Calculated properties

[evGW0@r2SCAN] MgCdHg2Se4 [I-42m], +1.6% uniaxial strain along [100], other dimensions held: calculated smallest valence-to-conduction band gap at the same k-point = 0.924 eV
[r²SCAN] Sr2Mg2P3 [C2/m]: highest polar longitudinal optical phonon frequency = 381 1/cm
[r2SCAN+rVV10] C₆H₈Cl₂N₄ [C2/c, No. 15]: calculated band-gap energy = 3.8 eV
[r²SCAN] Cs₅GeO₃(NH)(NH₂) [P1, No. 1]: magnetic moment per atom = 0.0 μB/atom
[SOGGA11] Co2B [I4/mcm], -0.5% uniaxial strain along [110]: DOS near EF (about ±0.2 eV) = 1.137 states/eV per atom, spin polarisation of the electronic states near the Fermi level = -51.75 %, largest local magnetic moment (spin contribution) = 1.026 Bohr magnetons, energy relative to the unstrained structure = 0.149 meV per atom, axial stress under uniaxial loading (tensile positive) = -1.306 GPa; vs lab value: unstrained Co2B (tetragonal CuAl2-type, I4/mcm): ordered moment 0.8 μB (for Co)
[r²SCAN] cassiterite (tin dioxide), N-for-O substitution adjacent to a Zn-for-Sn substitution (remark: N_O–Zn_Sn(+5) may not be converged): charge-state transition level (5+/3+) referenced to the VBM = -0.91 eV
[HSE06] Ag₂ZnMnO₄(111̄) surface [P2/m, No. 10], terminated by O over O and Ag₂ZnMn, from the bulk band edges: VBM depth below vacuum = 6.0 eV
[PBEsol] CoPd₄In₃ [P2/m, No. 10], ε_biax = -0.8% in the (001) plane: DOS near EF (about ±0.4 eV) = 0.638 states/eV per atom, largest local magnetic moment (spin contribution) = 1.257 Bohr magnetons, energy relative to the unstrained structure = 0.924 meV per atom, ⟨σ∥⟩ (tension positive) = -1.196 GPa
[r2SCAN+SOC] Mg₃AuGa₃Ge₂ [P6̄2m, No. 189]: formation energy = -0.2 eV/atom
[HISS] AgPdSn [Amm2, No. 38], in the AgInSn lattice: calculated band-gap energy = 0.0 eV
[HISS] LiSmS₂ [R3̄m, No. 166], +2.25% [0001]/[112̄0] shear strain: magnetic moment per atom = 1.2 μB/atom
[r²SCAN] Ca2ZrSnN4 [P2/m]: minimum tin–nitrogen bond distance d_min = 2.24 Å, minimum zirconium–nitrogen bond distance d_min = 2.24 Å, minimum calcium–nitrogen bond distance d_min = 2.45 Å
[SCAN+rVV10] PtO₂F [C222₁, No. 20]: DOS near EF (about ±0.2 eV) = 0.723 states/eV per atom
[r²SCAN] Ti₃NbC₄ [R3̄m, No. 166]: shear modulus = 205 GPa, Young's modulus (Y) = 492 GPa; vs lab value: Ti0.75Nb0.25C (alloy, Fm-3m): Young's modulus 497 GPa (nanoindentation)
[HSE06] amorphous Ga2O3, interstitial O, mean over sites, Fermi level at the valence band's top, against O2 molecules (remark: this method failed its lab check; a learned potential made the glass): defect formation energy (q = +1) = -0.47 eV, defect formation energy (q = 0) = 1.04 eV, defect formation energy (q = -1) = 3.65 eV, defect formation energy (q = -2) = 5.58 eV
[r²SCAN] Nb₃V₂B₆ [Cmmm, No. 65]: density of states at the Fermi level = 0.31 per eV per atom